When ordered PbZr0.75Ti0.25O3 [P1] is calculated with r²SCAN, the entropy of lattice vibrations at 50 K is 19.5 J/(mol K), the entropy of lattice vibrations at 100 K is 47.5 J/(mol K), the entropy of lattice vibrations at 200 K is 97.0 J/(mol K), the entropy of lattice vibrations at 298 K is 135.5 J/(mol K), the entropy of lattice vibrations at 600 K is 214.0 J/(mol K) and the entropy of lattice vibrations at 1000 K is 275.5 J/(mol K).
We ran r2SCAN+rVV10 on ZnSiSb2 [I-42d] and found that its entropy of lattice vibrations at 50 K is 20.4 J/(mol K), its entropy of lattice vibrations at 100 K is 53.2 J/(mol K), its entropy of lattice vibrations at 200 K is 104.4 J/(mol K), its entropy of lattice vibrations at 298 K is 139.6 J/(mol K), its entropy of lattice vibrations at 600 K is 206.8 J/(mol K) and its entropy of lattice vibrations at 1000 K is 256.8 J/(mol K).
We ran r2SCAN+U on In2MoSbO8 [Cmmm] and found that its entropy of lattice vibrations at 50 K is 12 J/(mol K), its entropy of lattice vibrations at 100 K is 50 J/(mol K), its entropy of lattice vibrations at 200 K is 140 J/(mol K), its entropy of lattice vibrations at 298 K is 221 J/(mol K), its entropy of lattice vibrations at 600 K is 398 J/(mol K) and its entropy of lattice vibrations at 1000 K is 544 J/(mol K).
When EuAl2S4 [Cccm] is calculated with r²SCAN, the entropy of lattice vibrations at 50 K is 21.0 J/(mol K), the entropy of lattice vibrations at 100 K is 62.3 J/(mol K), the entropy of lattice vibrations at 200 K is 136.5 J/(mol K), the entropy of lattice vibrations at 298 K is 193.2 J/(mol K), the entropy of lattice vibrations at 600 K is 305.9 J/(mol K) and the entropy of lattice vibrations at 1000 K is 392.7 J/(mol K).
We ran r²SCAN on Sr2BiRuO6 [P21/c] and found that its entropy of lattice vibrations at 50 K is 27 J/(mol K), its entropy of lattice vibrations at 100 K is 82 J/(mol K), its entropy of lattice vibrations at 200 K is 183 J/(mol K), its entropy of lattice vibrations at 298 K is 262 J/(mol K), its entropy of lattice vibrations at 600 K is 421 J/(mol K) and its entropy of lattice vibrations at 1000 K is 545 J/(mol K).
When HfVO4 [C2/m] is calculated with r2SCAN+U, the entropy of lattice vibrations at 50 K is 7.2 J/(mol K), the entropy of lattice vibrations at 100 K is 27.0 J/(mol K), the entropy of lattice vibrations at 200 K is 72.6 J/(mol K), the entropy of lattice vibrations at 298 K is 112.2 J/(mol K), the entropy of lattice vibrations at 600 K is 200.4 J/(mol K) and the entropy of lattice vibrations at 1000 K is 273.0 J/(mol K).
We ran r2SCAN+U on CrGeVO6 [P42nm] and found that its entropy of lattice vibrations at 50 K is 3.6 J/(mol K), its entropy of lattice vibrations at 100 K is 20.7 J/(mol K), its entropy of lattice vibrations at 200 K is 74.7 J/(mol K), its entropy of lattice vibrations at 298 K is 130.5 J/(mol K), its entropy of lattice vibrations at 600 K is 259.2 J/(mol K) and its entropy of lattice vibrations at 1000 K is 367.2 J/(mol K).
We ran r2SCAN+U on olivine LiFePO4 and found that its entropy of lattice vibrations at 50 K is 4.2 J/(mol K), its entropy of lattice vibrations at 100 K is 23.8 J/(mol K), its entropy of lattice vibrations at 200 K is 72.1 J/(mol K), its entropy of lattice vibrations at 298 K is 114.8 J/(mol K), its entropy of lattice vibrations at 600 K is 211.4 J/(mol K) and its entropy of lattice vibrations at 1000 K is 293.3 J/(mol K). Experiment gives it a standard entropy of 131 J/(mol K) (powder, 298.15 K, integration of heat capacity measured from 2 K).
When ordered Sr0.5Ca0.5TiO3 [Pmc21] is calculated with r²SCAN, the entropy of lattice vibrations at 50 K is 5.0 J/(mol K), the entropy of lattice vibrations at 100 K is 23.0 J/(mol K), the entropy of lattice vibrations at 200 K is 64.5 J/(mol K), the entropy of lattice vibrations at 298 K is 100.5 J/(mol K), the entropy of lattice vibrations at 600 K is 176.5 J/(mol K) and the entropy of lattice vibrations at 1000 K is 237.5 J/(mol K).
We ran r²SCAN on BaZn(SO4)2 [P-3] and found that its entropy of lattice vibrations at 50 K is 22 J/(mol K), its entropy of lattice vibrations at 100 K is 74 J/(mol K), its entropy of lattice vibrations at 200 K is 166 J/(mol K), its entropy of lattice vibrations at 298 K is 239 J/(mol K), its entropy of lattice vibrations at 600 K is 400 J/(mol K) and its entropy of lattice vibrations at 1000 K is 539 J/(mol K).
We ran r²SCAN on Ga-I and found that its entropy of lattice vibrations at 50 K is 5.8 J/(mol K), its entropy of lattice vibrations at 100 K is 15.7 J/(mol K), its entropy of lattice vibrations at 200 K is 30.2 J/(mol K), its entropy of lattice vibrations at 298 K is 39.6 J/(mol K), its entropy of lattice vibrations at 600 K is 56.7 J/(mol K) and its entropy of lattice vibrations at 1000 K is 69.3 J/(mol K). Measurements on it find a standard entropy of 41 J/(mol K) (orthorhombic).
We ran r2SCAN+U on CrMoSiO6 [P42nm] and found that its entropy of lattice vibrations at 50 K is 1.8 J/(mol K), its entropy of lattice vibrations at 100 K is 15.3 J/(mol K), its entropy of lattice vibrations at 200 K is 61.2 J/(mol K), its entropy of lattice vibrations at 298 K is 111.6 J/(mol K), its entropy of lattice vibrations at 600 K is 235.8 J/(mol K) and its entropy of lattice vibrations at 1000 K is 342.9 J/(mol K).
When Ba2Ca2SbAsO [I4mm] is calculated with r2SCAN+rVV10, the entropy of lattice vibrations at 50 K is 35.0 J/(mol K), the entropy of lattice vibrations at 100 K is 100.1 J/(mol K), the entropy of lattice vibrations at 200 K is 197.4 J/(mol K), the entropy of lattice vibrations at 298 K is 261.8 J/(mol K), the entropy of lattice vibrations at 600 K is 380.1 J/(mol K) and the entropy of lattice vibrations at 1000 K is 468.3 J/(mol K).
We ran r2SCAN+rVV10 on CsAgTeS3 [P21/c] and found that its entropy of lattice vibrations at 50 K is 50.4 J/(mol K), its entropy of lattice vibrations at 100 K is 109.8 J/(mol K), its entropy of lattice vibrations at 200 K is 192.0 J/(mol K), its entropy of lattice vibrations at 298 K is 247.2 J/(mol K), its entropy of lattice vibrations at 600 K is 348.0 J/(mol K) and its entropy of lattice vibrations at 1000 K is 424.2 J/(mol K).
We ran r²SCAN on DyMoO4Cl [C2/m] and found that its entropy of lattice vibrations at 50 K is 17.5 J/(mol K), its entropy of lattice vibrations at 100 K is 55.3 J/(mol K), its entropy of lattice vibrations at 200 K is 123.9 J/(mol K), its entropy of lattice vibrations at 298 K is 175.0 J/(mol K), its entropy of lattice vibrations at 600 K is 280.7 J/(mol K) and its entropy of lattice vibrations at 1000 K is 365.4 J/(mol K).
We ran r2SCAN+U on NaMnF4 [P21/c] and found that its entropy of lattice vibrations at 50 K is 11.4 J/(mol K), its entropy of lattice vibrations at 100 K is 40.8 J/(mol K), its entropy of lattice vibrations at 200 K is 100.2 J/(mol K), its entropy of lattice vibrations at 298 K is 147.0 J/(mol K), its entropy of lattice vibrations at 600 K is 242.4 J/(mol K) and its entropy of lattice vibrations at 1000 K is 316.2 J/(mol K).
When YCrIrO6 [P-31c] is calculated with r2SCAN+U, the entropy of lattice vibrations at 50 K is 9.9 J/(mol K), the entropy of lattice vibrations at 100 K is 38.7 J/(mol K), the entropy of lattice vibrations at 200 K is 105.3 J/(mol K), the entropy of lattice vibrations at 298 K is 165.6 J/(mol K), the entropy of lattice vibrations at 600 K is 299.7 J/(mol K) and the entropy of lattice vibrations at 1000 K is 408.6 J/(mol K).
When Sc4Ti3O12 [P1] is calculated with r²SCAN, the entropy of lattice vibrations at 50 K is 11 J/(mol K), the entropy of lattice vibrations at 100 K is 57 J/(mol K), the entropy of lattice vibrations at 200 K is 186 J/(mol K), the entropy of lattice vibrations at 298 K is 312 J/(mol K), the entropy of lattice vibrations at 600 K is 591 J/(mol K) and the entropy of lattice vibrations at 1000 K is 821 J/(mol K).
When Nd2CoPtO6 [P21/c] is calculated with r2SCAN+U, the entropy of lattice vibrations at 50 K is 16 J/(mol K), the entropy of lattice vibrations at 100 K is 57 J/(mol K), the entropy of lattice vibrations at 200 K is 144 J/(mol K), the entropy of lattice vibrations at 298 K is 216 J/(mol K), the entropy of lattice vibrations at 600 K is 370 J/(mol K) and the entropy of lattice vibrations at 1000 K is 493 J/(mol K).
We ran r²SCAN on Ho2Sn2O7 [Fd-3m] and found that its entropy of lattice vibrations at 50 K is 18 J/(mol K), its entropy of lattice vibrations at 100 K is 62 J/(mol K), its entropy of lattice vibrations at 200 K is 153 J/(mol K), its entropy of lattice vibrations at 298 K is 230 J/(mol K), its entropy of lattice vibrations at 600 K is 395 J/(mol K) and its entropy of lattice vibrations at 1000 K is 529 J/(mol K).
When Ag2SeO4 [I-42m] is calculated with r²SCAN, the entropy of lattice vibrations at 50 K is 43.4 J/(mol K), the entropy of lattice vibrations at 100 K is 93.1 J/(mol K), the entropy of lattice vibrations at 200 K is 165.2 J/(mol K), the entropy of lattice vibrations at 298 K is 217.0 J/(mol K), the entropy of lattice vibrations at 600 K is 323.4 J/(mol K) and the entropy of lattice vibrations at 1000 K is 408.8 J/(mol K). Measurements on Ag2SeO4 (Fddd) find a standard entropy of 248.5 J/(mol K) (298 K).
When Ge2TeSe [R3m] is calculated with r2SCAN+rVV10, the entropy of lattice vibrations at 50 K is 28.4 J/(mol K), the entropy of lattice vibrations at 100 K is 71.2 J/(mol K), the entropy of lattice vibrations at 200 K is 131.2 J/(mol K), the entropy of lattice vibrations at 298 K is 169.2 J/(mol K), the entropy of lattice vibrations at 600 K is 237.6 J/(mol K) and the entropy of lattice vibrations at 1000 K is 288.4 J/(mol K).
When Ca4MgTe5 [R-3m] is calculated with r2SCAN+rVV10, the entropy of lattice vibrations at 50 K is 56 J/(mol K), the entropy of lattice vibrations at 100 K is 158 J/(mol K), the entropy of lattice vibrations at 200 K is 305 J/(mol K), the entropy of lattice vibrations at 298 K is 399 J/(mol K), the entropy of lattice vibrations at 600 K is 570 J/(mol K) and the entropy of lattice vibrations at 1000 K is 697 J/(mol K).
We ran r2SCAN+rVV10 on Cs2Sn(NH2)6 [P-3] and found that its entropy of lattice vibrations at 50 K is 50 J/(mol K), its entropy of lattice vibrations at 100 K is 113 J/(mol K), its entropy of lattice vibrations at 200 K is 231 J/(mol K), its entropy of lattice vibrations at 298 K is 332 J/(mol K), its entropy of lattice vibrations at 600 K is 556 J/(mol K) and its entropy of lattice vibrations at 1000 K is 754 J/(mol K).
When Ag2BeSnSe4 [I-4] is calculated with r2SCAN+rVV10, the entropy of lattice vibrations at 50 K is 61.6 J/(mol K), the entropy of lattice vibrations at 100 K is 135.2 J/(mol K), the entropy of lattice vibrations at 200 K is 241.6 J/(mol K), the entropy of lattice vibrations at 298 K is 312.8 J/(mol K), the entropy of lattice vibrations at 600 K is 446.4 J/(mol K) and the entropy of lattice vibrations at 1000 K is 547.2 J/(mol K).
When Gd3AlC [Pm-3m] is calculated with r²SCAN, the entropy of lattice vibrations at 50 K is 29.0 J/(mol K), the entropy of lattice vibrations at 100 K is 74.0 J/(mol K), the entropy of lattice vibrations at 200 K is 140.0 J/(mol K), the entropy of lattice vibrations at 298 K is 184.5 J/(mol K), the entropy of lattice vibrations at 600 K is 268.0 J/(mol K) and the entropy of lattice vibrations at 1000 K is 331.0 J/(mol K).
When MoRuP [Pnma] is calculated with r²SCAN, the entropy of lattice vibrations at 50 K is 3.6 J/(mol K), the entropy of lattice vibrations at 100 K is 18.3 J/(mol K), the entropy of lattice vibrations at 200 K is 50.4 J/(mol K), the entropy of lattice vibrations at 298 K is 75.3 J/(mol K), the entropy of lattice vibrations at 600 K is 124.2 J/(mol K) and the entropy of lattice vibrations at 1000 K is 161.7 J/(mol K).
We ran r2SCAN+rVV10 on Ba2MgSb2 [Ibam] and found that its entropy of lattice vibrations at 50 K is 44.0 J/(mol K), its entropy of lattice vibrations at 100 K is 102.0 J/(mol K), its entropy of lattice vibrations at 200 K is 177.5 J/(mol K), its entropy of lattice vibrations at 298 K is 225.0 J/(mol K), its entropy of lattice vibrations at 600 K is 311.0 J/(mol K) and its entropy of lattice vibrations at 1000 K is 374.5 J/(mol K).
When Dy4Rh7Ge6 [Im-3m] is calculated with r²SCAN, the entropy of lattice vibrations at 50 K is 56 J/(mol K), the entropy of lattice vibrations at 100 K is 199 J/(mol K), the entropy of lattice vibrations at 200 K is 434 J/(mol K), the entropy of lattice vibrations at 298 K is 590 J/(mol K), the entropy of lattice vibrations at 600 K is 877 J/(mol K) and the entropy of lattice vibrations at 1000 K is 1093 J/(mol K).
We ran r2SCAN+rVV10 on CaLa2Te4 [P2/m] and found that its entropy of lattice vibrations at 50 K is 56.0 J/(mol K), its entropy of lattice vibrations at 100 K is 139.3 J/(mol K), its entropy of lattice vibrations at 200 K is 247.8 J/(mol K), its entropy of lattice vibrations at 298 K is 315.0 J/(mol K), its entropy of lattice vibrations at 600 K is 436.1 J/(mol K) and its entropy of lattice vibrations at 1000 K is 525.0 J/(mol K).
When ordered Mg0.25Hg0.75Se [I-42m] is calculated with r2SCAN+rVV10, the entropy of lattice vibrations at 50 K is 24.2 J/(mol K), the entropy of lattice vibrations at 100 K is 45.4 J/(mol K), the entropy of lattice vibrations at 200 K is 74.4 J/(mol K), the entropy of lattice vibrations at 298 K is 93.2 J/(mol K), the entropy of lattice vibrations at 600 K is 127.4 J/(mol K) and the entropy of lattice vibrations at 1000 K is 152.6 J/(mol K).
When KPtIO6 [P312] is calculated with r²SCAN, the entropy of lattice vibrations at 50 K is 17.1 J/(mol K), the entropy of lattice vibrations at 100 K is 49.5 J/(mol K), the entropy of lattice vibrations at 200 K is 117.0 J/(mol K), the entropy of lattice vibrations at 298 K is 175.5 J/(mol K), the entropy of lattice vibrations at 600 K is 307.8 J/(mol K) and the entropy of lattice vibrations at 1000 K is 415.8 J/(mol K).